* Y2PdCuAl4 [Amm2]: HSE06 calculated band gap 0.00 eV
* SnVTe4 [C2/m]: HSE06 calculated band gap 0.00 eV
* CaCd2Zn2Te5 [R3m], -0.75% [0001] uniaxial strain: r2SCAN+rVV10 calculated band gap 1.18 eV
* TaMo2Mn [Immm]: LDA calculated band gap 0.00 eV
* α-iron tetraphosphide [P21/c], structure relaxed at the r²SCAN level: evGW0 calculated band gap 1.24 eV; vs experiment: band gap = 0.32 eV (monoclinic, 300 K, thermal gap, twice the resistivity activation energy, resistivity vs temperature)
* Li7VAs4 [C2/c]: HSE06 calculated band gap 1.69 eV
* CaBeAsF [P4/nmm]: r2SCAN calculated band gap 1.57 eV
* indium antimonide [Cmcm]: LDA calculated band gap 0.00 eV; vs experiment: InSb (F-43m): band gap = 0.17 eV (298 K)
* Hg2(HF2)F3 [Cmcm]: r2SCAN calculated band gap 1.57 eV
* Cs3RbPb5Po(CO3)4F4 [R3m]: HSE06 calculated band gap 2.44 eV
* beta-silicon nitride, +2.25% shear deformation between [0001] and [1-100]: HSE06 calculated band gap 5.79 eV; vs experiment: unstrained Si3N4 (amorphous): band gap = 5.0 eV (stoichiometric)
* Rb3Na2NpF9 [P-3m1]: HSE06 calculated band gap 4.18 eV
* SrCaSnCl6 [P42nm]: r2SCAN+rVV10 calculated band gap 4.17 eV
* claudetite (arsenic trioxide): HSE06 calculated band gap 5.02 eV; vs experiment: band gap = 4.0 eV (monoclinic)
* Cs3GaU3S8 [R-3m]: HSE06 calculated band gap 1.28 eV
* Mg2Au4CuSn [R-3m], (10-10) surface, 6.6 Å film: HSE06 calculated band gap 0.00 eV
* AgHg2ScSe4 [I-42m], at the lattice parameters of AgHg2AlSe4: CAM-B3LYP calculated band gap 3.99 eV
* Sn4SeS3 [Pm]: r2SCAN+rVV10 calculated band gap 0.86 eV; vs experiment: SnS0.75Se0.25 (alloy, orthorhombic, Pnma): smallest direct gap = 1.2 eV (film, UV-Vis transmission)
* Pd2CuAu [R3m]: r2SCAN calculated band gap 0.00 eV
* AuTaBr6 [R-3], P = 4 GPa: HSE06 calculated band gap 1.54 eV
* dichromium carbide [Fddd], -1.5% equibiaxial strain in (001): PBEsol calculated band gap 0.00 eV
* Y2CoZnC [P4/mmm]: HSE06 calculated band gap 0.00 eV
* MgTiF6 [Fm-3m]: DD-r2SCANH calculated band gap 10.65 eV
* CaAl4 [I4/mmm]: PBEsol calculated band gap 0.00 eV
* Mg2SbAs3 [Cmc21]: WC calculated band gap 0.60 eV
* CsNaSrSi4 [P213]: HSE06 calculated band gap 2.19 eV
* Rb2TmTe3O12 [R-3m]: HSE06 (remark: 4f levels left out) calculated band gap 0.00 eV
* MoTaNb2C2 [P3m1]: mBEEF calculated band gap 0.00 eV
* MgZnIn4Se8 [R3m]: WC calculated band gap 0.00 eV
* NaYOsH6 [F-43m], P = 4 GPa: TASK calculated band gap 3.81 eV
* D024 TiPt3 [P63/mmc], +1.5% equibiaxial strain in (10-10): r2SCAN calculated band gap 0.00 eV
* Na2AgAuSe2 [P-6m2]: HSE06 calculated band gap 0.00 eV